Calculated properties

Crystal & Symmetry & System & Method & Remark & V/N [Å^3/atom] & experimental value \\
\hline
CaAu$_{2}$Sb & Fm$\bar{3}$m, cubic & - & r2SCAN meta-GGA & - & 21.9 & - \\
CaPt$_{2}$Sn & P4/mmm, tetragonal & - & DFT-LDA & - & 18.2 & - \\
Tb$_{5}$Pd$_{2}$Bi & I4/mcm, tetragonal & - & r2SCAN meta-GGA & - & 26.2 & - \\
Mg2CuAlSe4 & I-42m & +3% biaxial strain in the (100) plane & PBEsol+D3 & - & 23.8 & - \\
C$_{8}$H$_{16}$N$_{2}$O$_{8}$S$_{2}$ & P$\bar{1}$, triclinic & P = 3 GPa & rVV10 & doubtful: the cell isn't fully relaxed & 8.2 & C8H16N2O8S2 (P-1) at ambient pressure: volume = 9.32 Å³/atom (295 K, diffraction) \\
La$_{4}$TaN$_{5}$ & I4, tetragonal & - & r2SCAN meta-GGA & - & 16.8 & - \\
Ir2Zn3Sn5 & P21 & - & r2SCAN meta-GGA & - & 20.6 & - \\
KTlGa$_{2}$I$_{4}$ & P2/m, monoclinic & - & r2SCAN+rVV10 & - & 38.5 & - \\
In$_{3}$AlNAs$_{3}$ & Cm, monoclinic & - & HSE06 hybrid DFT & - & 23.2 & - \\
BaBiO3 & Pm-3m & at 6 GPa & WC & - & 16.1 & BaBiO3 (C2/m) at ambient pressure: volume = 16.35 Å³/atom (diffraction) \\
monoclinic benzene (C$_{6}$H$_{6}$) & - & - & HSE06+D3(BJ) & - & 9.4 & volume = 8.31 Å³/atom (120 K, diffraction) \\
K$_{2}$AlInSb$_{2}$ & Cm, monoclinic & - & mBEEF & - & 34.9 & - \\
MgCd$_{5}$S$_{2}$Te$_{4}$ & P3m1, trigonal & P = 3 GPa & PET-OMAD-S (machine-learned potential) & - & 28.9 & - \\
Pd$_{4}$Pt$_{2}$AsTe$_{11}$ & P$\bar{3}$m1, trigonal & - & r2SCAN meta-GGA & - & 24.7 & - \\
FePtB & Cmcm, orthorhombic & - & r2SCAN meta-GGA & - & 10.9 & - \\
LaYO$_{2}$Te & I4mm, tetragonal & -2.4% (001) biaxial strain & DFT (PBEsol) & - & 19.5 & - \\
EuSi7N10 & Pc & - & r2SCAN meta-GGA & - & 11.8 & - \\
Hf2ZrNbO8 & P-42m & - & DFT (PBEsol) & - & 10.8 & - \\
SrRu2GeAs & I4mm & +3% biaxial strain in the (001) plane & DFT (PBEsol) & - & 19.3 & - \\
La$_{4}$O$_{4}$Se$_{3}$ & Amm2, orthorhombic & - & r2SCAN+rVV10 & - & 20.9 & volume = 21.19 Å³/atom (diffraction) \\
LaSeAt & R$\bar{3}$m, rhombohedral & - & SCAN+rVV10 & - & 38.8 & - \\
Sr$_{2}$Pd$_{3}$PtIn$_{4}$ & P$\bar{4}$m2, tetragonal & - & r2SCAN meta-GGA & - & 23.5 & - \\
Nd$_{2}$MnReSn$_{2}$ & P$\bar{4}$m2, tetragonal & - & DFT (PBEsol) & doubtful & 23.4 & - \\
K$_{4}$NaLiB$_{2}$P$_{4}$ & Cm, monoclinic & - & WC & - & 25.3 & - \\
Ta$_{3}$Sn & Pm$\bar{3}$n, cubic & - & DFT-LDA & - & 17.9 & volume = 18.36 Å³/atom (diffraction) \\
Cu$_{2}$Au$_{4}$AlSn & R$\bar{3}$m, rhombohedral & - & r2SCAN meta-GGA & - & 16.4 & - \\
La$_{4}$IrAsTe$_{2}$ & P2/m, monoclinic & - & r2SCAN+rVV10 & - & 31.2 & - \\
WIr4 & I4/m & - & DFT (PBEsol) & - & 14.4 & - \\
CrPd$_{9}$Au$_{2}$ & I4/mmm, tetragonal & I4/mmm configuration, 67% heteroatomic pairs & MACE-MPA-0 (machine-learned potential) & - & 15.8 & - \\
Mn3CoAs4 & P2/m & - & r2SCAN meta-GGA & - & 16.5 & - \\
CaCo$_{2}$O$_{6}$ & P$\bar{3}$1m, trigonal & [11$\bar{2}$0] axis strained uniaxially by +1.5% & PET-OMat-S (machine-learned potential) & - & 11.6 & - \\
Ta0.5Nb0.5ON & P21/c & random alloy & r2SCAN meta-GGA & - & 10.7 & - \\